Computed values

Al2GaP3 (Cc), +3% biaxial strain in the (001) plane by GGA-PBEsol -> calculated smallest direct gap 1.526 eV
defect chalcopyrite CdIn2Te4 by GGA-PBEsol (remark: without LO-TO splitting) -> top zone-centre optical mode 173 1/cm; vs measured: CdIn2Te4 (I-42m): highest zone-centre phonon = 169 cm⁻¹ (infrared reflectivity)
chalcopyrite ZnSnP2 (I-42d), (110) surface plane, 6.0 Å film by PBEsol+D3 -> E_vac − E_VBM 5.20 eV; vs measured: ZnSnP2 (I-42d): surface ionisation energy = 5.2 eV
LaHoAl4 (F-43m) by r²SCAN -> ΔEf -0.53 eV atom⁻¹
Li2BiO3 (C2) by r²SCAN -> theoretical density 6.61 g/cm³, energy relative to competing phases 49 meV/atom, E_coh 3.93 eV atom⁻¹
alpha-BBO (BaB2O4) by r²SCAN -> calculated band gap Eg 5.07 eV; vs measured: BaB2O4 (β, R3c): band gap = 6.2 eV
La2Au3Zn3Sb2 (P-4m2) by r²SCAN -> atomic volume 22.5 Å^3/atom
ZnSnS2 (P3m1) by HSE -> calculated band gap Eg 1.41 eV
Li2DyVO4 (Cmmm) by r²SCAN -> theoretical density 6.06 g/cm³
LiCaAs (Pnma) by r²SCAN -> max(⟨me*⟩, ⟨mh*⟩) 0.63 m0
NaNO2 (Imm2), +2.25% shear strain between [010] and [100] by PBE+D3 -> calculated band gap Eg 2.38 eV; vs measured: unstrained NaNO2 (Imm2): optical gap = 3.14 eV (293.15 K, optical absorption edge)
yellow TlI, 2D slab, 2 layers by rev-vdW-DF2 -> cleavage energy Ecl 0.33 J m-2